## alpha-Ge3N4, +2.4% axial strain in the [11-20] direction
DFT (r2SCAN) results
mean atomic volume: 12.5 A^3/atom

## BaO3Si (space group P212121), at p = 3 GPa
CHGNet 0.3.0 (machine-learned potential) results
mean atomic volume: 16.0 A^3/atom

## intermetallic SrCaCo (space group C2/m)
r2SCAN+rVV10 results
mean atomic volume: 34.0 A^3/atom

## intermetallic Hf6MnSn2 (space group P-62m)
DFT (r2SCAN) results
mean atomic volume: 21.1 A^3/atom

## As2La8S3Sb3 (space group C2/m)
r2SCAN+D3(BJ)-ATM results
mean atomic volume: 30.0 A^3/atom

## intermetallic Pt5Zn (space group Cmmm)
DFT (r2SCAN) results
mean atomic volume: 14.9 A^3/atom

## intermetallic CaMg2Bi2 (space group P-3m1), +0.75% biaxial strain parallel to (0001)
vdW-DF3-opt2 results
mean atomic volume: 30.0 A^3/atom
measured: unstrained CaMg2Bi2 (P-3m1): volume = 29.76 Å³/atom (diffraction)

## CN3Nb2V2 (space group Pm)
DFT (r2SCAN) results
mean atomic volume: 9.9 A^3/atom

## Mg2P4PbSi (space group I-4)
DFT (r2SCAN) results
mean atomic volume: 23.6 A^3/atom

## Cl4HIn5O6 (space group P21/m)
optB86b-vdW results
mean atomic volume: 18.2 A^3/atom

## BrCl (space group P21/c)
HSE06+D3 results
mean atomic volume: 36.3 A^3/atom

## intermetallic SrAg5Sn7 (space group Imm2)
DFT (r2SCAN) results
mean atomic volume: 24.0 A^3/atom

## chalcopyrite As2BeGe
HSE06+D3 results
mean atomic volume: 18.9 A^3/atom

## CdO (space group P63/mmc)
HSE12s results
mean atomic volume: 15.3 A^3/atom
measured: CdO (Fm-3m): volume = 12.94 Å³/atom (diffraction)

## Y4OsCl4 (yttrium osmium chloride) (space group C2/c)
r2SCAN+rVV10 results
mean atomic volume: 25.9 A^3/atom

## intermetallic Ba2Li6In (space group P-3m1)
DFT (r2SCAN) results
mean atomic volume: 29.4 A^3/atom